Simulation summary

| compound | symmetry | system | method | volume [Å³/atom] | lab value |
|---|---|---|---|---|---|
| Pt3IrW4 | Fmm2, No. 42 | uniaxial strain ∥ [010]: -0.8% | DFT-PBEsol | 14.9 | - |
| C10H18FNO3 | P21 | - | r2SCAN+rVV10 | 8.2 | - |
| aragonite-type lead carbonate | - | - | r2SCAN0 | 13.3 | volume 13.54 Å³/atom (diffraction) |
| MgPd3 | Pmmn | - | PET-OMat-S (machine-learned potential) | 15.7 | - |